Calculated properties

When CaMg$_{2}$Sb$_{2}$ (P-3m1) is calculated with DFT (PBE), the average volume per atom is 28.8 A^3/atom. When it is measured, the volume is 28.51 Å³/atom (diffraction). We ran r²SCAN+rVV10 on RbBr$_{3}$ (R-3m) (remark: without LO-TO splitting) and found that its highest Γ-point phonon frequency is 174 cm⁻¹. We ran r²SCAN+rVV10 on RbCl5 (Cm) and found that its static dielectric constant ε$_{0}$ is 6.4. We ran r²SCAN+U on VO (R-3m) and found that its ρ$_{calc}$ is 5.50 g/cm^3. Measurements on VO (rock-salt, Fm-3m) find a density of 5.758 g/cm³ (287 K). When Ga3AlN4 (P3m1) (+2% uniaxial strain along [0001], other dimensions held) is calculated with DFT (PBE), the static dielectric constant ε$_{0}$ is 10.6. We ran DFT (PBEsol) on Na2Te (Fm-3m) (-1.6% uniaxial strain along [110]) and found that its average volume per atom is 31.4 A^3/atom. Measurements on unstrained Na2Te (Fm-3m) find a volume of 32.60 Å³/atom (diffraction). We ran r²SCAN+U+rVV10 on tetragonal scheelite BiVO4 (I41/a) and found that its ΔE$_{f}$ is -2.05 eV atom⁻¹. We ran HSE06 hybrid DFT on Rb$_{3}$HgF$_{5}$ (C2/c) and found that its calculated energy gap is 3.90 eV. We ran r²SCAN+rVV10 on Na$_{2}$ZnAc$_{2}$S$_{5}$ (P3m1) and found that its ρ$_{calc}$ is 4.70 g/cm^3 and its cohesive energy of the solid is 4.49 eV atom⁻¹. We ran r²SCAN+rVV10 on AcMgBiAs (I4/mmm) and found that its ΔE$_{f}$ is -0.88 eV atom⁻¹. We ran r2SCAN meta-GGA on MnVN$_{2}$ (Cmcm) and found that its ρ$_{calc}$ is 6.27 g/cm^3, its cohesive energy of the solid is 5.25 eV atom⁻¹ and its Fermi-level density of states is 0.241 per eV per atom. We ran HSE06 hybrid DFT on rock salt CdTe (Fm-3m) and found that its ρ$_{calc}$ is 7.12 g/cm^3 and its formation energy ΔE$_{cp}$ relative to the most competing phases is 215 meV/atom. When CdTe (zincblende, F-43m) is measured, the density is 5.87 g/cm³.